DFT results

Within PBEsol+DMFT, tetragonal hafnium nickel zinc germanide (HfNi4Zn2Ge) [P4/mmm] is found to have a Sommerfeld parameter γ of 11.848 mJ/(mol K²).
In the lab, PdTe (P63/mmc) shows a Sommerfeld coefficient of 6.3 mJ/(mol K²) (below 10 K, from the heat capacity, on a polycrystal). Within PBEsol+DMFT, PdTe [R3m] is found to have a Sommerfeld parameter γ of 2.288 mJ/(mol K²).
Within PBEsol+DMFT, ZrNiGe [Pnma] (+2% uniaxial strain along [010]) is found to have a Sommerfeld parameter γ of 2.310 mJ/(mol K²).
Within PBEsol+DMFT, Ta2RuPt [Cmmm] (+0.8% uniaxial strain along [001]) is found to have a Sommerfeld parameter γ of 4.992 mJ/(mol K²).
tetragonal vanadium nickel silicide (VNi2Si2) [I4/mmm] was studied in PBEsol+DMFT, where its Sommerfeld parameter γ equals 13.300 mJ/(mol K²).
Within PBEsol+DMFT, TaW4MoN6 [P-6m2] is found to have a Sommerfeld parameter γ of 14.40 mJ/(mol K²).
Within PBEsol+DMFT, Ti2TaSi4Ge2 [C2] is found to have a Sommerfeld parameter γ of 6.921 mJ/(mol K²).
Within PBEsol+DMFT, hexagonal niobium molybdenum nitride (NbMoN2) [P63/mmc] is found to have a Sommerfeld parameter γ of 2.524 mJ/(mol K²).
Within PBEsol+DMFT, cubic ScPtPdIn intermetallic [F-43m] (-3.6% biaxial strain in the (111) plane) is found to have a Sommerfeld parameter γ of 4.372 mJ/(mol K²).
Within PBEsol+DMFT, tetragonal nickel lead arsenide (Ni5PbAs) [P4/mmm] is found to have a Sommerfeld parameter γ of 18.648 mJ/(mol K²).
Within PBEsol+DMFT, monoclinic MoO5P [C2/c] (at 4 GPa) is found to have a Sommerfeld parameter γ of 28.665 mJ/(mol K²).
The (100) surface of tetragonal Pt4Ni5 intermetallic [I4/mmm] (7.8 Å film) was studied in PBEsol+DMFT, where its Sommerfeld parameter γ equals 93.96 mJ/(mol K²).
hexagonal nickel germanide (Ni7Ge) [P-6m2] (+3.6% biaxial strain in the (0001) plane) was studied in PBEsol+DMFT, where its Sommerfeld parameter γ equals 112.72 mJ/(mol K²).
tetragonal Nb2Ni4Si8TiZr [I4mm] was studied in PBEsol+DMFT, where its Sommerfeld parameter γ equals 39.22 mJ/(mol K²).
Within PBEsol+DMFT, AlVSe4 [P2/m] (on the lattice of AlTaSe4) is found to have a Sommerfeld parameter γ of 11.622 mJ/(mol K²).
trigonal CN2V6 [P312] was studied in PBEsol+DMFT, where its Sommerfeld parameter γ equals 13.644 mJ/(mol K²).
Within PBEsol+DMFT, orthorhombic Ti2Pt3 intermetallic [Fmmm] is found to have a Sommerfeld parameter γ of 8.080 mJ/(mol K²).
Within PBEsol+DMFT, orthorhombic W2AgRh intermetallic [Pmm2] is found to have a Sommerfeld parameter γ of 7.272 mJ/(mol K²).
Within PBEsol+DMFT, trigonal CTi2 [P-3m1] is found to have a Sommerfeld parameter γ of 4.929 mJ/(mol K²).
tetragonal AlZr2Ti intermetallic [P4/mmm] was studied in PBEsol+DMFT, where its Sommerfeld parameter γ equals 11.700 mJ/(mol K²).
Within PBEsol+DMFT, tetragonal InMo intermetallic [P4/nmm] is found to have a Sommerfeld parameter γ of 2.650 mJ/(mol K²).
tetragonal strontium nickel phosphide (SrNi2P2) [I4/mmm] (+1.2% biaxial strain in the (110) plane) was studied in PBEsol+DMFT, where its Sommerfeld parameter γ equals 8.195 mJ/(mol K²).
trigonal vanadium tungsten phosphide (VWP2) [P-3m1] was studied in PBEsol+DMFT, where its Sommerfeld parameter γ equals 5.768 mJ/(mol K²).
Within PBEsol+DMFT, orthorhombic TaPd5 intermetallic [Cmmm] is found to have a Sommerfeld parameter γ of 6.552 mJ/(mol K²).